First-principles data

| formula | symmetry | system | expt. | theory | remark | result |
|---|---|---|---|---|---|---|
| TiAl | Cmcm, No. 63 | - | - | GGA-PBEsol | - | Allen–Dynes logarithmic average frequency 18.3 meV; clean-limit London penetration depth 61 nm; clean-limit coherence length 133 nm; relative width of the superconducting gap distribution on the Fermi surface 41 %; λ⟨ω²⟩ 274 meV² |
| Na4SrSI4 | I4/mmm, No. 139 | - | - | r²SCAN | - | ρ_calc 3.74 g/cm^3; E_compound − E_competing phases 48 meV/atom; cohesive energy of the solid 3.04 eV per atom |
| γ′-GaSe | R-3m | - | GaSe (P63/mmc): volume 24.24 Å³/atom (diffraction) | r2SCAN+D4 | - | cell volume per atom 24.7 Å3/atom |
| NaLi3Zn2Cl8 | P21/m | - | - | r2SCAN+rVV10 | - | ρ_calc 2.59 g/cm^3; E_compound − E_competing phases 5 meV/atom; cohesive energy of the solid 3.25 eV per atom |
| La3MnAlS7 | P63 | - | - | r²SCAN | - | largest atom-resolved magnetic moment 4.24 μ_B; net magnetization 0.00 T; energy of the lowest non-ferromagnetic order relative to the ferromagnetic state -95 meV per magnetic atom |
| β-CsCl | - | - | CsCl (CsCl structure, Pm-3m): shear modulus 9.91 GPa (polycrystal, 298 K, Voigt-Reuss-Hill average of single-crystal constants, from single-crystal elastic constants); CsCl (Pm-3m): Young's modulus 25 GPa | GGA-PBEsol | - | G_VRH 6.66 GPa; isotropic Young's modulus in the Voigt–Reuss–Hill (VRH) scheme 17.38 GPa; stiffness matrix element C11 34.16 GPa; stiffness matrix element C12 5.20 GPa; stiffness matrix element C44 3.72 GPa |
| CdMgO2 | P-4m2, No. 115 | - | - | GGA-PBEsol | - | hole effective mass (harmonic mean over directions) 0.602 m0; G_VRH 28.71 GPa; isotropic Young's modulus in the Voigt–Reuss–Hill (VRH) scheme 79.33 GPa; stiffness matrix element C11 165.6 GPa; stiffness matrix element C12 63.84 GPa; stiffness matrix element C13 103.0 GPa |
| MnScSb2O6 | P1, No. 1 | - | - | r2SCAN+rVV10 | - | B0 39 GPa |
| CoNiSi4 | P4/mmm, No. 123 | - | - | phonons alone in r2SCAN, at 300 K | - | r2SCAN electron mean free path at 300 K 23.7 nm |
| InSc2AlO6 | R3, No. 146 | - | - | GGA-PBEsol | - | hole effective mass (harmonic mean over directions) 1.598 m0 |
| Sr3Mn2Ni4As6 | I4/mmm | - | - | r²SCAN | - | ρ_calc 6.01 g/cm^3; E_compound − E_competing phases 7 meV/atom; cohesive energy of the solid 3.97 eV per atom; density of states at the Fermi level 0.42 per eV per atom |
| BaPtPH | P213 | temperature: 300, carriers: holes, doping: 19 | - | r2SCAN's bands with HSE06's correction to the gap (with spin-orbit coupling) | - | bandgap calculated with spin–orbit coupling (SOC) 1.15 eV |
| TlPb6S7 | R-3, No. 148 | - | - | GGA-PBEsol | - | ρ_calc 7.79 g/cm^3; density of states at the Fermi level 0.29 per eV per atom |
| Cs3As2Cl9 | P-3m1 | - | - | r2SCAN+rVV10 | - | enthalpy of formation -1.61 eV per atom |
| Ga7Al | Pm, No. 6 | - | - | r2SCAN+rVV10 | - | ρ_calc 5.62 g/cm^3; E_compound − E_competing phases 16 meV/atom; cohesive energy of the solid 3.10 eV per atom; density of states at the Fermi level 0.14 per eV per atom |
| CsBrF | P4/mmm, No. 123 | - | - | GW (G₀W₀@r2SCAN) | - | computed band gap 5.80 eV |
| PdTe2 | P-3m1, No. 164 | -4.5% uniaxial strain along [11-20] | unstrained PdTe2 (P-3m1): electron–phonon coupling constant 0.59 (polycrystal, by McMillan's formula, McMillan formula with mu* = 0.13) | GGA-PBEsol | - | electron-phonon coupling constant λ 0.488; electron mean free path at 300 K 8.232 nm |
| ScOI | P4/nmm, No. 129 | - | - | r2SCAN+rVV10 | - | ρ_calc 4.99 g/cm^3; E_compound − E_competing phases 38 meV/atom; cohesive energy of the solid 5.64 eV per atom |
| NaSn2(AsO4)3 | R-3 | - | - | r2SCAN+rVV10 | - | ρ_calc 4.45 g/cm^3; E_compound − E_competing phases 0 meV/atom; cohesive energy of the solid 4.49 eV per atom |
| BeTe | F-43m | +2% uniaxial strain along [111] | - | GGA-PBEsol | - | hole effective mass (harmonic mean over directions) 0.281 m0; G_VRH 40.59 GPa; isotropic Young's modulus in the Voigt–Reuss–Hill (VRH) scheme 98.66 GPa; energy difference ΔE with respect to the unstrained lattice 3.017 meV/atom; uniaxial normal stress (compression negative) 2.323 GPa |
| CsAgMnF7 | P21/m, No. 11 | - | - | r2SCAN+U | - | computed band gap 1.13 eV |
| AlB2-type NbB2 | P6/mmm, No. 191 | at 2 GPa | - | LDA | - | cell volume per atom 8.8 Å3/atom |
| Zn2SSe | P3m1, No. 156 | -1% biaxial strain in the (0001) plane | - | GGA-PBEsol | - | aggregate shear-wave velocity VS 2.500 km s⁻¹; Debye temperature derived from elastic moduli 305.0 K |
| PdNiGe2 | Pmn21, No. 31 | (100) surface, 3.5 Å film | - | r²SCAN | - | surface energy σ 1.15 J/m² |
| Cs2TlCrF6 | Fm-3m, No. 225 | - | - | r2SCAN+U | - | enthalpy of formation -2.90 eV per atom |
| CsCl-type ZnY | - | - | volume 22.56 Å³/atom (diffraction) | r²SCAN | - | cell volume per atom 22.7 Å3/atom |
| KAgBi2S4 | R-3m, No. 166 | - | - | r²SCAN | - | total magnetic moment per atom 0.00 μB per atom |
| hexagonal NiSe | P63/mmc, No. 194 | - | - | GGA-PBEsol | doubtful: the k-mesh, or the interpolation on it, may be too coarse | phonon-limited in-plane resistivity ρab at 300 K 30.56 micro-ohm cm; phonon-limited electrical resistivity ρc at 300 K 18.82 micro-ohm cm; electron-phonon coupling constant λ 0.689; electron mean free path at 300 K 4.156 nm |
| HfS3 | P21/m | - | - | r2SCAN+rVV10 | - | total magnetic moment per atom 0.00 μB per atom |
| rock-salt TiN | - | at 2.5 GPa | TiN (rock-salt, Fm-3m) at ambient pressure: bulk modulus 318 GPa | GGA-PBEsol | - | B0 313 GPa |
| Li3Ni2CoO6 | C2/m, No. 12 | - | - | r2SCAN+U | - | ρ_calc 4.90 g/cm^3; E_compound − E_competing phases 15 meV/atom |
| BaCa2Bi2 | Cmc21, No. 36 | - | - | HSE | - | computed minimum direct band gap 0.71 eV |